DFT results

Ba3Si5 (Cmcm) / DFT (r2SCAN) / average atomic basin volume of barium from Bader analysis 28.6 Å^3 / average atomic basin volume of silicon from Bader analysis 27.7 Å^3
Sr2SnBiAs (P21/m), 119Sn Mössbauer spectrum / r2SCAN+rVV10 / Sn IS vs. CaSnO₃ or SnO₂ 2.21 mm/s / Sn quadrupole splitting 0.99 mm/s / electric field gradient (EFG) V_zz at tin nuclei -11.9 ×10²¹ V/m² / quadrupole asymmetry parameter for tin 0.23
tetragonal Rh₅Pt₄ (I4/mmm) / DFT (r2SCAN) / formation energy from the elements -0.02 eV atom⁻¹
tetragonal SrCa₂PN (P4/mmm) / DFT (r2SCAN) / valence-band hole effective mass within the ab plane 0.67 mₑ / c-axis hole effective mass 0.18 mₑ
monoclinic Be₂Sn₂AsP₃ (C2) / DFT (r2SCAN) / main Raman peak position 309 cm-1 / area percentage of the strongest Raman peak 23 / Raman scattering efficiency of the most intense mode 6200 ×10⁻⁹ per cm per sr / Raman efficiency summed over all modes 27000 ×10⁻⁹ per cm per sr / ⟨ε_∞⟩ 10.22
tetragonal Ba₂EuZn₂ (001) (I4/mmm) / DFT (r2SCAN) / r2SCAN E_ads(N₂, molecular) -0.84 eV
Mg3(BO3)F3 (P63/m), O on F's site / r2SCAN with HSE06 band edges / emission FWHM at 300 K for electron capture in charge state 0 0.86 eV
orthorhombic YRuGe₂ (Immm) / DFT (r2SCAN) / electric field gradient (EFG) V_zz at ruthenium nuclei -8.33 ×10²¹ V/m² / quadrupole asymmetry parameter for ruthenium 0.10 / modulus of the ruthenium nuclear quadrupole coupling e²Qq/h 92.7 MHz / highest zero-field quadrupole resonance frequency of the Ru nuclei 27.7 MHz
orthorhombic Ca₂Mg₅Pt₃ (Cmc2₁) / DFT (r2SCAN) / formation energy from the elements -0.73 eV atom⁻¹
orthorhombic Ce₂Ru₂Al (Cmce) / DFT (r2SCAN) / plasma frequency 2.17 eV / rms Fermi velocity ⟨v_F²⟩^(1/2) 1.78 ×10⁵ m/s / bulk resistivity × electron mean free path 20.1 ×10⁻¹⁶ Ω m² / minimum plasma energy ħω_p 2.09 eV / plasma frequency along the direction where it is highest 2.32 eV / ρ_0λ along the best axis 19.4 ×10⁻¹⁶ Ω m²
hexagonal TiMnSi (P6̄2m) / r2SCAN + spin-orbit coupling / orbital moment μ_L of Ti for spins parallel to the c axis -0.009 μB
V2Cr2GaSnC2 (P3m1), 1 + 1 superlattice / PBEsol+DMFT / calculated E_g 0.00 eV
K4Np3S8 (R-3m) / r2SCAN+rVV10 / energy above hull (E_hull) 85 meV/atom / E_coh per atom 4.57 eV atom⁻¹ / ρ 4.13 g/cm^3
orthorhombic Sr₂Co₂O₅ (Ima2) / revPBE+D3 / lattice parameter along the a axis 16.261 Å / unit-cell edge length b 5.413 Å / unit-cell parameter c 5.339 Å; vs measured: a = 5.47, b = 5.574, c = 15.745 Å (brownmillerite, on the paper's own axes)
monoclinic PdCu₅ (C2/m) / DFT (r2SCAN) / volume-specific absorption cross-section σ_abs/V of a small sphere in H₂O (400–700 nm) 23 μm²/μm³ / volume-specific absorption cross-section σ_abs/V of a small sphere in H₂O (700–1350 nm) 4.1 μm²/μm³
BaAgAs (P63/mmc), Ni on Ag's site, in the growth that favours it most / r2SCAN+rVV10 with HSE06 band edges / defect formation energy of the +1 charge state for E_F at the valence band edge 1.24 eV / defect formation energy of the 0 charge state for E_F at the valence band edge 0.49 eV / defect formation energy of the -1 charge state for E_F at the valence band edge 0.69 eV
orthorhombic HfSn₂SiO₈ (Immm) / rMS-RPBEl (remark: doubtful: it includes the strain energy of another functional's geometry) / formation energy from the elements -2.10 eV atom⁻¹
tetragonal Ti₃NbPd₂ (P4/mmm) / DFT (r2SCAN) / real part of the dielectric function at 633 nm -7.8 / imaginary part of the dielectric constant at a wavelength of 633 nm 17
orthorhombic ScPtGe (210) (Pnma) / DFT (r2SCAN) / work function 3.91 eV
rhombohedral Au₂In₃Sn (R3m) / TPSS / mean density of states in a window of roughly ±0.2 eV centred on E_F 0.361 states/eV per atom
hexagonal NbVNi₆ (P6̄m2) / DFT (PBEsol) / mean density of states in a window of roughly ±0.2 eV centred on E_F 0.759 states/eV per atom
monoclinic Sc₂Nb₄Sn₃C₃ (C2/c) / DFT (r2SCAN) / density of states at the Fermi energy including spin-orbit interaction 0.44 per eV per atom
triclinic C₁₆H₁₄BrCuN₂O (P1̄) / r2SCAN+rVV10 shifted to the HSE06 gap / refractive index at 589 nm in a direction 32° from the b axis 1.70 / real part of the refractive index at 589 nm with the electric field 58° off the a axis 2.13 / n(589 nm) at 27° from c 3.43
monoclinic Ca₃WO₆ (tricalcium tungstate) (C2/m) / DFT (r2SCAN) (remark: has imaginary modes) / frequency of the most unstable phonon mode -125 cm-1 / max. phonon frequency 830 cm-1
Y2FePt9 (P4/mmm) / DFT (r2SCAN) / local magnetic moment on Fe 3.64 μB
TiAl(001) (P4/mmm)/MnGa(001) (P4/mmm) junction / r2SCAN+rVV10 / work of interfacial separation 5.12 J m⁻² / shortest distance across the interface 2.80 Å / contact potential difference (CPD) -0.0756 eV
rhombohedral Cu₃Zn₂Al₂ (R3̄m) / DFT (r2SCAN) / mean atomic volume 13.8 Å³/atom
scheelite-type calcium selenate, nitrogen replacing oxygen, at the chemical potentials of the host's decomposition phases / r2SCAN with HSE06 band edges (remark: further charges may be stable) / defect formation energy of the +3 charge state for E_F at the valence band edge -0.41 eV / defect formation energy of the +2 charge state for E_F at the valence band edge 0.87 eV / defect formation energy of the +1 charge state for E_F at the valence band edge 2.72 eV / defect formation energy of the 0 charge state for E_F at the valence band edge 5.05 eV / defect formation energy of the -1 charge state for E_F at the valence band edge 7.93 eV
YB₆(111)/Pb(001) interface / r2SCAN+rVV10 / work of separation (WoS) 0.68 J m⁻² / effective work of adhesion min(W_sep, 2γ_metal) 0.68 J m⁻² / wetting angle 63 deg / separation between the metal and substrate slabs 2.37 Å
monoclinic Tl₃Bi₂CrSe₆ (C2/m) / hybrid DFT (HSE06) / calculated E_g 0.66 eV
GeTe(100) (Fm3̄m)/AlN(101̄0) (P6₃mc) heterojunction / r2SCAN+rVV10 with HSE06 band edges / E_v(film) - E_v(substrate) 3.17 eV / E_c(film) - E_c(substrate) -2.20 eV
cubic lanthanum aluminium oxide (Pm3̄m) / DFT (r2SCAN) / conduction-band effective mass 0.59 mₑ